{"compound": "tristrontium diphosphide", "space_group": "I-42d, tetragonal", "system": "T = 300 K", "method": "r2SCAN+rVV10", "lattice heat conductivity [W/mK]": 1.4, "isotopically pure lattice thermal conductivity [W/mK]": 1.4, "lattice thermal conductivity at a grain size of 100 nm [W/mK]": 1.0, "lattice thermal diffusivity [mm²/s]": 1.0, "CV per unit volume [MJ/(m³ K)]": 1.31, "heat-capacity-weighted phonon–phonon linewidth in per cent of frequency": 2.7}
{"compound": "aluminum orthotantalate", "space_group": "P21/c, monoclinic", "system": "T = 300 K", "method": "DFT-r2SCAN", "a-axis lattice thermal conductivity [W/mK]": 7.9, "κL along b [W/mK]": 8.1, "κph ∥ c [W/mK]": 11, "experiment": "AlTaO4 (C2/m): thermal conductivity 3.9 W/(m K) (polycrystal, 94.5% dense, 298 K, laser flash with DSC heat capacity)"}